| Formula | Symmetry | Functional | Cell volume per atom [Å³/atom] | lab value |
|---|---|---|---|---|
| B5N4P | Imm2 | PET-OMAD-S (machine-learned potential) | 6.9 | - |
| InMg2CuSe4 | Cm, #8 | r2SCAN | 25.5 | - |
| TiSi3O8 | Cmmm, #65 | rigid-ion Morse (force field) | 8.9 | - |
| Cu4Sc3 | I4/mmm, #139 | PBEsol | 15.9 | - |
| K2CsH2F | Immm, #71 | r2SCAN | 25.0 | - |
| W3ZrK2O12 | R-3m, #166 | r2SCAN | 15.7 | - |
| ZnMo3Te4 | P-1 | r2SCANh | 24.9 | - |
| VAgRb2S4 | Fddd, #70 | r2SCAN+D4 | 27.9 | volume 28.16 Å³/atom (diffraction) |